Computed values

formula  symmetry  system  method  remark  result  measured
La$_{2}$NiMnO$_{6}$  P2$_{1}$/c  -  r2SCAN+U  -  magnetic moment 0.50 μB/atom  net moment 0.495 μB/atom (roughly, at 5 K, from the saturation magnetisation, on a polycrystal)
NaAu$_{4}$Ga$_{2}$  P2$_{1}$/c  -  r2SCAN meta-GGA  -  reflectance (450 nm) 64 %; reflectance (550 nm) 67 %; reflectance (633 nm) 68 %; reflectance (650 nm) 67 %  -
CoPd$_{7}$  Fm$\bar{3}$m  -  PET-OMat-S (machine-learned potential)  without LO-TO splitting  highest zone-center phonon 229 cm-1  -
Sc$_{2}$HfZn$_{6}$  P6/mmm  -  r2SCAN meta-GGA  -  cohesive energy with spin-orbit coupling 2.90 eV/atom  -
LaCoGeN  P4/nmm  -  r2SCAN meta-GGA  -  volume 15.8 Å³/atom  -
ScHCl  R$\bar{3}$m  p-type carriers  HSE06 + spin-orbit coupling  -  Seebeck coefficient at 600 K (doping 1e+18 per cm³) -33 μV/K; Seebeck coefficient at 600 K (doping 1e+19 per cm³) -33 μV/K; Seebeck coefficient at 600 K (doping 1e+20 per cm³) -28 μV/K; Seebeck coefficient at 600 K (doping 1e+21 per cm³) 20 μV/K  -
As$_{2}$OS$_{2}$  P1  -  r2SCAN+rVV10 shifted to the HSE06 gap  -  calculated onset above band gap 0.18 eV; onset of direct absorption at 10 per μm 2.99 eV  -
glassy C$_{53}$H$_{47}$ (at.%, 1.947 g/cc)  -  -  r2SCAN+rVV10  a learned potential made the glass; the glass is under strong stress; this method failed its lab check; its conductivities tend to be low  Allen-Feldman thermal conductivity at 300 K 1.09 W/(m K); thermal diffusivity at 300 K 0.565 mm²/s  -
Au2Cd3  P-3m1  -  r2SCAN meta-GGA  without LO-TO splitting  highest zone-center phonon 150 cm-1  -
alpha-LaB$_{3}$O$_{6}$  -  oxygen vacancy defect (Vac$_\text{O}$), site 8f at 0.11 0.11 0.72, in the growth that favours it most  r2SCAN with HSE06 band edges  further charges may be stable  formation energy with Fermi level at valence band top (charge +2) -5.77 eV; formation energy with Fermi level at valence band top (charge +1) -1.28 eV; formation energy with Fermi level at valence band top (charge 0) 1.93 eV  -
CeTi$_{2}$B$_{2}$  I4/mmm  -  DFT (PBEsol)  -  formation energy -0.26 eV/atom  -
InSbS$_{3}$  Pnma  -  r2SCAN+rVV10  -  bulk modulus 36 GPa  -
SiSeS  P2$_{1}$/c  fluorine-on-sulfur substitution (F$_\text{S}$)  r2SCAN+rVV10 with HSE06 band edges  -  transition level above valence band (+1/0) 1.54 eV; transition level below conduction band (+1/0) 2.15 eV; transition level above valence band (0/-1) 2.17 eV; transition level below conduction band (0/-1) 1.53 eV  -
Rb$_{3}$I$_{2}$Cl  P$\bar{3}$m1  -  r2SCAN+rVV10  -  mean phonon frequency (Rb) 71 cm-1; mean phonon frequency (I) 57 cm-1; mean phonon frequency (Cl) 107 cm-1  -
C$_{22}$H$_{17}$N  C2  -  r2SCAN+rVV10  -  electron mass (at 7° from [10−1]) 0.82 m_e; electron mass (at 27° from [101]) 5.8 m_e; electron mass (along b) 9.1 m_e  -
AgSiF5  C2/c, #15  at T = 300 K  r2SCAN meta-GGA  -  median speed (heat carriers along the worst direction) 1.5 km/s; median lifetime (heat carriers along the worst direction) 2.3 ps  -